According to HSE06+D3(BJ), monoclinic Br3 C3 N3 (space group C2/c, No. 15) (remark: without LO-TO splitting) has a highest-frequency Γ mode without LO–TO splitting of 1533 cm-1. When Br3 C3 N3 (Pmmn) is measured, the highest zone-centre phonon is 2190 cm⁻¹ (polycrystal, 78 K, Raman). According to r2SCAN+rVV10, a BaAu₂O₄ (112) [I4₁/a]/Si (110) [Fd-3m] stack has a minimum atom–atom distance between film and substrate of 1.64 Å. According to r2SCAN, tetragonal Co2 Fe1 Sn1 (space group P4/mmm, No. 123) has a DOS within ~0.2 eV of E_F of 0.242 states/eV per atom, an avg. Fermi velocity v_F of 6.631 10⁵ m/s, a spin polarization near the Fermi level of 21.19 % and a largest atomic spin magnetic moment of 3.165 μ_B. According to r2SCAN, monoclinic Pt1 Sc8 Zn2 (space group C2/m, No. 12) has a ρλ along the worst axis of 32.3 ×10⁻¹⁶ Ω m² and a spin polarization of the current of -4 %. According to r2SCAN+rVV10, a Cu₂SnTe₃ (101) [Imm2]/NiSi₂ (111) [Fm-3m] stack has a separation work of 1.13 J/m2, a minimum atom–atom distance between film and substrate of 2.40 Å and a contact potential difference of -0.14 eV. At the r2SCAN+D3(BJ)-ATM+SOC level, the monoclinic As2 Au4 Ba1(100) surface (space group C2/m, No. 12) (12.0 Å thick film) (remark: doubtful: it includes the strain energy of another functional's geometry) shows a γ_surf of 0.78 J/m2. At the r2SCAN+rVV10 level, C5H6N2OS (space group P21/c) shows a formation energy relative to the convex hull of 137 meV per atom, an E_coh per atom of 4.78 eV/atom and a ρ of 1.59 g/cm³. At the r2SCAN level, tetragonal Cu2 Ga1 Mg1 S4 (space group I-42m, No. 121) shows a logarithmic volume derivative of the magnetic moment of 5.71 and an inverse volume compressibility of 76.8 GPa. According to r2SCAN, Cu7Al (space group Fm-3m) has a lowest zone-center optical phonon frequency (negative if imaginary) of 108.5 cm-1. At the r2SCAN+rVV10 with HSE06 band edges level, SiC (110) [F-43m] on top of ZrCoBi (110) [F-43m] shows a valence band offset ΔE_v (positive if lower in the substrate) of -0.839 eV and a conduction band offset ΔE_c (positive if lower in the substrate) of 0.0898 eV. At the r2SCAN level, cubic Cr7 Ge1 (space group Pm-3, No. 200) (biaxially strained by +2% in the (111) plane, cell otherwise fixed) shows a maximum first-shell bond length around chromium of 2.830 Å. At the r2SCAN level, gallosilicate sodalite Na₄Ga₃Si₃O₁₂Cl shows a Pugh ratio (K/G) of 2.40, a longitudinal wave speed c_L of 5.73 km s⁻¹, a shear sound velocity of 2.97 km s⁻¹, an average speed of sound of 3.32 km s⁻¹, a T_Debye of 396 K and a minimum phonon thermal conductivity of 1.0 W/m·K. At the r2SCAN+rVV10 with HSE06 band edges level, N on As's site in BaGa2As2 (space group P21/c) (site 4e at 0.29 0.11 0.97) (remark: further charges may be stable) shows a no-phonon line energy for hole trapping by the defect in charge state -2 of 1.33 eV, an E_rel (h⁺ capture at q = -2) of 0.37 eV, an average vibrational quantum for hole capture by a center of charge -2 of 20 meV, a HR factor S, lower limit (h⁺ capture, charge state -2) of 18.7, a classical hole capture barrier (q = -2) of 0.61 eV and a PL band maximum ħω_max for radiative capture of a VBM hole in charge state -2 of 0.95 eV. At the HSE06 level, F on O's site next to a vacancy of Si in Si2N2O (space group Cmc21) (remark: F_O–v_Si(-3) may not be converged) shows a charge-state transition level (−2/−3) referenced to the VBM of 3.68 eV and a charge-state transition level (−2/−3) under the CBM of 2.92 eV. According to r2SCAN+rVV10, tetragonal Ba4 S10 Zr3 (space group I4/mmm, No. 139) (remark: without LO-TO splitting) has a highest-frequency Γ mode without LO–TO splitting of 407 cm-1. At the r2SCAN level, Nb2AuGa3 (space group P63/mmc) shows a cell volume per atom of 15.9 Å3/atom. At the r2SCAN level, monoclinic O8 Se2 Tl1 Y1 (space group C2/m, No. 12) shows a mean Bader charge on thallium atoms of 0.88 e, a mean Bader charge on yttrium atoms of 2.37 e, a mean Bader charge on selenium atoms of 3.02 e and a mean Bader charge on oxygen atoms of -1.16 e. At the r2SCAN level, cubic Hf1 Ir3 (space group Pm-3m, No. 221) (remark: metallic, and in good metals electrons carry most of the heat) shows a Pugh ratio (K/G) of 1.79, a longitudinal wave speed c_L of 5.06 km s⁻¹, a shear sound velocity of 2.87 km s⁻¹, an average speed of sound of 3.19 km s⁻¹, a T_Debye of 382 K and a minimum phonon thermal conductivity of 0.97 W/m·K. According to r2SCAN+U, monoclinic Co3 Mn1 O16 P4 (space group Pm, No. 6) has a bulk modulus B of 62 GPa. At the r2SCAN+rVV10 level, triclinic C₁₈H₁₈Cu₃N₁₈Na₂O₆ (space group P-1, No. 2) shows a 2p orbital population per N atom (occupied states) of 3.2, an occupied N 2p band center relative to the valence band maximum of -5.21 eV, a 1s orbital population per H atom (occupied states) of 0.7 and an occupied H 1s band center relative to the valence band maximum of -5.93 eV. At the HSE06 level, a Mn dopant on a Sc site (Mn(Sc)) in orthorhombic Ag1 Ba1 S3 Sc1 (space group Pnma, No. 62) shows a charge-state transition level (0/−1) referenced to the VBM of 0.16 eV and a charge-state transition level (0/−1) under the CBM of 1.73 eV. At the PBEsol level, orthorhombic Ge1 Ni3 Pd2 Si3 (space group Amm2, No. 38) shows a DOS within ~0.2 eV of E_F of 0.348 states/eV per atom, a Hill-averaged shear modulus G_H of 44.19 GPa, a VRH Young's modulus of 122.4 GPa, a Hill-averaged Poisson ratio of 0.385, a v_L (polycrystal) of 5.480 km s⁻¹ and a polycrystalline shear wave velocity of 2.369 km s⁻¹. At the r2SCAN level, Cs2Ge11 (space group Ama2) (no spin) shows a ρ of 5.49 g/cm³ and an E_coh per atom of 3.49 eV/atom. At the perturbation theory (r2SCAN) level, tetragonal ordered Hg₀.₅Cd₀.₅Te (space group I-42d, No. 122) (temperature: 600, bands: hse06, carriers: holes, doping: 19) shows an ε_∞ (AMSET input) of 10.8. According to r2SCAN, monoclinic Ga1 Zn4 (space group C2/m, No. 12) has a ρλ along the worst axis of 14.7 ×10⁻¹⁶ Ω m². According to r2SCAN, tetragonal La1 Ru2 Si2 (space group I4/mmm, No. 139) has a lattice vibrational free energy at 50 K of 42 meV per atom, a lattice vibrational free energy at 100 K of 40 meV per atom, a lattice vibrational free energy at 200 K of 25 meV per atom, a lattice vibrational free energy at 298 K of 1 meV per atom, a lattice vibrational free energy at 600 K of -114 meV per atom and a lattice vibrational free energy at 1000 K of -324 meV per atom. At the r2SCAN level, tetragonal Bi1 Sb1 Sc2 Ti2 (space group I4mm, No. 107) shows a 11 component of the elastic stiffness tensor in Voigt notation of 108 GPa, a 12 component of the elastic stiffness tensor in Voigt notation of 50.6 GPa, a 13 component of the elastic stiffness tensor in Voigt notation of 63.0 GPa, a 33 component of the elastic stiffness tensor in Voigt notation of 161 GPa, a 44 component of the elastic stiffness tensor in Voigt notation of 43.1 GPa and a 66 component of the elastic stiffness tensor in Voigt notation of 83.2 GPa. At the r2SCAN level, monoclinic Co7 V3 (space group C2/m, No. 12) shows an average Bader volume of V of 9.2 Å3 and an average Bader volume of Co of 11.7 Å3. At the r2SCAN level, YCu2Al (space group R-3m) shows an average Bader volume of Y of 15.8 Å3, an average Bader volume of Cu of 20.8 Å3 and an average Bader volume of Al of 12.5 Å3. According to r2SCAN, the monoclinic Al2 Ge1 La8(001) surface (space group C2/m, No. 12) (20.1 Å thick film) has a ⟨d_NN⟩ of 3.126 Å, a separation of the film's two opposite outermost atomic planes of 18.51 Å and a closest atom–atom distance of 3.005 Å. At the r2SCAN+rVV10 level, a Sn (110) [I4₁/amd]/WN (10-10) [P-6m2] stack, lattice match 4 shows a separation work of 0.785 J/m2, a minimum atom–atom distance between film and substrate of 2.38 Å and a contact potential difference of -0.464 eV. At the SCAN level, Cs₂AgBiCl₆ double perovskite (space group Fm-3m, No. 225) shows a lattice parameter a of 10.775 Å. Measurements on Cs2AgBiCl6 (Fm-3m) find a = 10.777 Å (double perovskite).